When Mg2ZrTi in P4mm is calculated with DFT (r2SCAN), the elastic shear modulus is 28.1 GPa, the elastic modulus is 73.3 GPa, the ν is 0.30, the ρ_calc is 3.65 g/cm³, the bulk modulus is 62.0 GPa and the universal anisotropy factor AU is 12. When the Ag(111)/1L PtTe2 contact is calculated with r2SCAN+rVV10, the unrelaxed work of separation W_sep is 0.966 J m-2, the interlayer distance is 2.66 Å and the work function Φ of the contact is 4.39 eV. We ran r2SCAN+rVV10 shifted to the HSE06 gap on Hg3SiO2F6 in P-3m1 and found that its direct absorption onset at α = 1 μm⁻¹ is 3.97 eV, its calculated absorption onset relative to the band gap is 0.17 eV, its direct absorption onset at α = 10 μm⁻¹ is 5.71 eV, its absorption coefficient at 589 nm from direct transitions is 0.00 per μm and its photovoltaic efficiency limit of a 0.5 μm film from direct optical transitions is 0.0 %. We ran hybrid DFT (HSE06) on an Y–Mg defect pair (Y_Al–Mg_Al) in corundum (Al2O3) (remark: shallow levels aren't counted) and found that its upper limit of the stable charge-state range is 2 e and its lowest stable charge state is -1 e. We ran DFT (r2SCAN) on VS2 in I-42d and found that its ρ_calc is 2.64 g/cm³, its formation energy ΔEcp relative to the most competing phases is 250 meV per atom and its cohesive energy is 4.33 eV per atom. When Y on the Cd site in wurtzite CdTe in P6_3mc (growth conditions most conducive to defect formation) is calculated with r2SCAN+rVV10 with HSE06 band edges, the defect formation energy with EF halfway between the VBM and CBM is 0.82 eV. We ran r2SCAN + spin-orbit coupling on n-type carriers in cadmium zinc telluride Cd2ZnTe3 in Cc and found that its S at carrier concentration 1e+18 cm⁻³ and T = 900 K is -349 μV K⁻¹ and its S at carrier concentration 1e+19 cm⁻³ and T = 900 K is -170 μV K⁻¹. We ran DFT (r2SCAN) on the scandium manganese boride ScMn2B2 in I4/mmm and found that its formation energy per atom is -0.5 eV per atom. We ran r2SCAN+rVV10 on a cubic Si(111)/CaFe2O4-type SrY2O4(001) junction and found that its shortest nearest-neighbor distance across the interface is 1.68 Å. We ran DFT (r2SCAN) on the scandium carbide Sc2C in P-3m1 (under 8 GPa) and found that its DOS within ~0.2 eV of EF is 0.691 states/eV per atom and its average band velocity magnitude at EF is 2.184 10⁵ m/s. When LiAg2MoO3F3 in R3 (at the lattice parameters of Na2LiMoO3F3) is calculated with hybrid DFT (HSE06), the nearest-neighbor distance averaged over all atoms is 1.944 Å and the Ag-site bond length averaged over the 6 nearest neighbours is 2.400 Å. When the lanthanum palladium germanide LaPd2Ge2 in I4/mmm is calculated with DFT (r2SCAN), the elastic stiffness C11 is 176 GPa, the elastic stiffness C12 is 64.7 GPa, the elastic stiffness C13 is 94.3 GPa, the elastic stiffness C33 is 166 GPa, the elastic stiffness C44 is 49.9 GPa and the elastic stiffness C66 is 31.6 GPa. We ran DFT (r2SCAN) on Hg2As3P(001) in P2_1 and found that its surface energy is 0.3 J m-2. We ran DFT (r2SCAN) on the bismuth oxide Bi2O3 in Pnnm (spin-restricted) and found that its V/N is 19 Å³/atom. Experimentally, Bi2O3 (P-421c) has a volume of 16.91 Å³/atom (diffraction). When a monoclinic NbSe3(10-1)/tetragonal HfO2(100) junction is calculated with r2SCAN+rVV10, the shortest nearest-neighbor distance across the interface is 2.60 Å and the interfacial dipole is 0.250 eV. We ran DFT (r2SCAN) on Ti2TaNbAu2N2 in P2_1/m and found that its formation energy per atom is -1.0 eV per atom. We ran DFT (r2SCAN) on the Ti-Ta-Rh compound Ti2TaRh in P4/mmm and found that its elastic stiffness C11 is 259 GPa, its elastic stiffness C12 is 163 GPa, its elastic stiffness C13 is 136 GPa, its elastic stiffness C33 is 234 GPa, its elastic stiffness C44 is 97.1 GPa and its elastic stiffness C66 is 73.0 GPa. We ran r2SCAN+rVV10 on Cu2CdGeTeS3 in Cm and found that its lattice thermal conductivity along the most conductive direction at 300 K (BTE, r2SCAN) is 3.93 W m⁻¹ K⁻¹. When the (001) face of güggenite (Cu2MgO3) is calculated with DFT (r2SCAN) (remark: on (001), next to Cu and O), the kinetic barrier to dissociation of surface-bound H2 with the r2SCAN meta-GGA is 1.13 eV, the energy barrier for dissociating gaseous H2 on the surface (r²SCAN) is 1.019 eV and the transition-state energy ETS for dissociative adsorption of H2 (r²SCAN) is 1.02 eV. When Kr in P6_3/mmc (under 2 GPa) is calculated with HSE06+BSE, the binding energy of the lowest Q = 0 exciton is 1.199 eV, the energy of the first bright exciton is 7.651 eV and the refractive index at 589 nm including excitonic effects is 1.615. In experiments on Kr (fcc, Fm-3m) at ambient pressure, the exciton binding energy is 1.53 eV (Wannier series Rydberg, fitted for n >= 2). In experiments on Kr (solid, Fm-3m) at ambient pressure, the refractive index is 1.367 (at 589 nm, 67 K). When the Cs-Rb-Hg-Bi compound Cs2Rb2HgBi2 in R-3m is calculated with DFT (PBEsol), the V/N is 53 Å³/atom. When the Mg-Ti-Ir-Al compound MgTiIrAl in F-43m is calculated with PBEsol+DMFT, the largest lasting magnetic moment of any d shell in the paramagnetic regime is 0.057 Bohr magnetons and the largest instantaneous d-shell magnetic moment is 1.636 Bohr magnetons. We ran HSE06 + spin-orbit coupling on mobile holes (h⁺) in tantalum selenide TaSe3 in P2_1/m and found that its maximum S²σ/τ at 300 K is 13 ×10¹⁰ W/(m K² s), its maximum S²σ/τ at 600 K is 14 ×10¹⁰ W/(m K² s) and its maximum S²σ/τ at 900 K is 11 ×10¹⁰ W/(m K² s). When Si on the As site (6-fold site) in strontium calcium zinc arsenide SrCaZnAs2 in Cmc2_1 (on 1 of 12 sublattice sites) is calculated with PET-MAD-S 1.6 (machine-learned potential), the energy of substitution is 2.3 eV. We ran DFT (r2SCAN) on NaTl3Cu4Te2O12 in C2/m and found that its formation energy relative to the convex hull is 10 meV per atom, its cohesive energy is 3.80 eV per atom, its ρ_calc is 7.20 g/cm³ and its E_form (SOC) is -0.973 eV per atom. We ran r2SCAN + spin-orbit coupling on n-type carriers in rutile PtO2 (remark: The undoped crystal's own electrons and holes change the coefficient by 10 μV/K or more up to 10²¹ per cm³ at 300 K, up to 10²¹ at 600 K and up to 10²¹ at 900 K, and the second set's often at heavier doping and lower temperature too. Those values hang on the overlap, and on giving electrons and holes the same relaxation time. r2SCAN can close a real gap. HSE06 gives these bands a gap of 0.74 eV) and found that its maximum S²σ/τ at 300 K is 5.5 ×10¹⁰ W/(m K² s), its maximum S²σ/τ at 600 K is 28 ×10¹⁰ W/(m K² s) and its maximum S²σ/τ at 900 K is 46 ×10¹⁰ W/(m K² s). When the Sc-Pt-Ga compound Sc2Pt2Ga in Immm is calculated with DFT (r2SCAN), the position of the reflectivity dip is 410 nm and the reflectivity at the dip is 38 %. When electrons in Ca2GeO4 in Fddd is calculated with r2SCAN + spin-orbit coupling, the maximum S²σ/τ at 300 K is 2.7 ×10¹⁰ W/(m K² s), the maximum S²σ/τ at 600 K is 7.6 ×10¹⁰ W/(m K² s) and the maximum S²σ/τ at 900 K is 14 ×10¹⁰ W/(m K² s). We ran DFT (LDA) on Sc2TeSe in P-6m2 and found that its lowest zone-center optical phonon frequency (negative if imaginary) is 141.8 cm⁻¹. We ran DFT (r2SCAN) on the Mg-Ni-Ga compound MgNi5Ga4 in P4/mmm and found that its D(EF) is 0.48 per eV per atom. When CrGa in Pm-3m (-0.8% uniaxial strain along [111]) is calculated with AM05, the magnetic moment per atom is 0.0 μ_B/atom. When CoNi4 in I4/m (+4.5% shear strain between [110] and [001]) is calculated with DFT (PBEsol), the magnetic moment per atom is 0.8 μ_B/atom.